First-principles data

| Crystal | Space group | Case | experiment | Functional | Remark | Calculated energy band gap [eV] |
|---|---|---|---|---|---|---|
| Hf3Zr3PtNi | R3 | - | - | r2SCAN+rVV10 | - | 0.00 |
| Cs2BaCeSe4 | P2/m | - | - | HSE | - | 1.57 |
| BaAc4P4S | I4/m | - | - | HSE | - | 0.82 |
| SbXe2F9 | Cc | - | - | r2SCAN+rVV10 | - | 2.70 |
| AlBAs2 | R3m | -3% uniaxial strain along [1-100] | - | HSE | - | 0.70 |
| hexagonal Al4SiC4 | - | - | band gap = 2.4 eV (hexagonal, single crystal, UV-Vis-NIR transmittance) | HSE | - | 1.92 |
| CoTeS | Pmn2_1 | - | - | GGA-PBEsol | - | 0.00 |
| Hf2AsPS2 | Imm2 | - | - | HSE | - | 0.00 |
| PtSTe | F-43m | - | - | HSE | - | 1.12 |
| CaBi2SiO6 | P2_1/c | - | - | r2SCAN+rVV10 | - | 3.50 |
| Cr2VS4 | C2/m | - | - | HSE | - | 1.66 |
| Ti2MnPt2CoAl2 | C2 | - | - | HSE | not the ground state | 0.00 |
| CsRbPdH4 | Pmmm | - | - | LC-ωPBE | - | 7.81 |
| HfZrTi2P2 | I4mm | - | - | r²SCAN | - | 0.00 |
| Zn2MoSiN4 | Pca2_1 | - | - | r²SCAN | - | 0.00 |
| Zr8C4N3 | C2/m | - | - | r²SCAN | - | 0.00 |